Q: What does HSE06 give for BiIn2S6Sc (P2_1/m)?
A: The calculated E_g^dir is 2.71 eV, the calculated E_g (with SOC) is 2.15 eV and the calculated min. direct gap (incl. SOC) is 2.31 eV.

Task: estimate the HSE06 result for NaS6Ta (Cc).
Answer: calculated E_g^dir 2.86 eV, calculated E_g (with SOC) 2.76 eV and calculated min. direct gap (incl. SOC) 2.83 eV

Q: What does HSE06 give for Ac3N6PaSr2 (C2/m)?
A: The calculated E_g^dir is 1.47 eV, the calculated E_g (with SOC) is 1.21 eV and the calculated min. direct gap (incl. SOC) is 1.21 eV.

Task: estimate the HSE06 result for AcKPo2 (R-3m).
Answer: calculated E_g^dir 2.59 eV, calculated E_g (with SOC) 1.39 eV and calculated min. direct gap (incl. SOC) 1.77 eV

Task: estimate the HSE06 result for AlAsSeZn (Pmn2_1).
Answer: calculated E_g^dir 2.42 eV, mass per unit volume 4.44 g/cm³ and energy relative to competing phases 5 meV per atom

In experiments on CuHfRbSe3 (Cmcm), the band gap is 1.2 eV (powder, diffuse reflectance).
Task: estimate the HSE06 result for CuHfRbSe3 (Cmcm).
Answer: calculated E_g^dir 1.19 eV, mass per unit volume 6.11 g/cm³ and energy relative to competing phases 7 meV per atom

Measurements on CdSiO3 (P21/c) find a band gap of 5.1 eV (powder, 10 K, synchrotron UV-VUV luminescence excitation edge).
Q: What does r²SCAN give for cadmium metasilicate (CdSiO3) (P2_1/c)?
A: The calculated E_g^dir is 3.37 eV.

Task: estimate the HSE06 result for Li5TcO5 (C2/m).
Answer: calculated E_g^dir 1.58 eV

Q: What does HSE06 give for C20H28CuN10O8 (P-1)?
A: The calculated E_g^dir is 4.25 eV.

Q: What does r²SCAN give for Ag2F5 (P-1)?
A: The calculated E_g^dir is 0.53 eV.

Task: estimate the HSE06 result for GaLaO5Ti (C2/c).
Answer: calculated E_g^dir 4.63 eV and calculated E_g (with SOC) 4.55 eV

Task: estimate the HSE06 result for F6HgRbZn (C2/m).
Answer: calculated E_g^dir 0.44 eV

Q: What does HSE06 give for Ba3Bi6CaMg5 (Cm)?
A: The calculated E_g^dir is 0.40 eV.

Q: What does HSE06 give for N3ScY2 (Immm)?
A: The calculated E_g^dir is 1.53 eV, the mass per unit volume is 5.43 g/cm³ and the energy relative to competing phases is 59 meV per atom.

Q: What does HSE06 give for DyNaO4Si (Pnma) (remark: 4f levels left out)?
A: The calculated E_g^dir is 6.19 eV.

Q: What does GW (G₀W₀@r²SCAN) give for Mn3Nb6O11 (P-3m1)?
A: The calculated E_g^dir is 1.53 eV, the calculated E_g (with SOC) is 1.13 eV, the QP weight at the VBM is 0.75 and the QP weight at the CBM is 0.75.

Task: estimate the r²SCAN result for Rb(NH3)2F (C2/c).
Answer: calculated E_g^dir 5.11 eV

Q: What does HSE06 give for CsKSSe2Si (C2/m)?
A: The calculated E_g^dir is 3.48 eV and the calculated E_g (with SOC) is 3.43 eV.

Q: What does HSE06 give for C6H6NO5P (Fdd2)?
A: The calculated E_g^dir is 4.72 eV and the calculated E_g (with SOC) is 4.71 eV.

Q: What does HSE06 give for Li2SiS3 (Cmc21)?
A: The calculated E_g^dir is 4.36 eV.

Q: What does HSE06 give for BeBiRbS3 (P2_1/m)?
A: The calculated E_g^dir is 2.93 eV, the calculated E_g (with SOC) is 2.07 eV and the calculated min. direct gap (incl. SOC) is 2.41 eV.

Task: estimate the HSE06 result for K2BeSnSe4 (I-4).
Answer: calculated E_g^dir 2.62 eV, calculated E_g (with SOC) 2.59 eV and calculated min. direct gap (incl. SOC) 2.59 eV

Q: What does r²SCAN give for GeNa2O4Zn (Pc)?
A: The calculated E_g^dir is 3.41 eV.

Q: What does HSE06 give for thorium tellurite (Th(TeO3)2) (P2_1/c)?
A: The calculated E_g^dir is 5.06 eV, the calculated E_g (with SOC) is 4.97 eV and the calculated min. direct gap (incl. SOC) is 5.00 eV.

Q: What does HSE06 give for Mg7NiO16Si4 (P-1)?
A: The calculated E_g^dir is 6.00 eV.

Q: What does HSE06 give for C4H4N2O3 (P21/c)?
A: The calculated E_g^dir is 5.43 eV and the calculated E_g (with SOC) is 5.43 eV.

Q: What does HSE06 give for BrHILa (R3m)?
A: The calculated E_g^dir is 4.40 eV, the calculated E_g (with SOC) is 4.08 eV and the calculated min. direct gap (incl. SOC) is 4.16 eV.

Task: estimate the HSE06 result for CsCeTeCl2 (Cmcm).
Answer: calculated E_g^dir 1.90 eV

Task: estimate the HSE06 result for InK2NaSb2 (Cmce).
Answer: calculated E_g^dir 1.27 eV, calculated E_g (with SOC) 1.09 eV and calculated min. direct gap (incl. SOC) 1.09 eV

Q: What does HSE06 give for Cs2Te2Zn (P4_2/mcm)?
A: The calculated E_g^dir is 2.93 eV.

Task: estimate the HSE06 result for Cr4F9O3 (P1).
Answer: calculated E_g^dir 1.90 eV

Task: estimate the HSE06 result for F6PtSr (P-31c).
Answer: calculated E_g^dir 4.90 eV, calculated E_g (with SOC) 4.71 eV and calculated min. direct gap (incl. SOC) 4.72 eV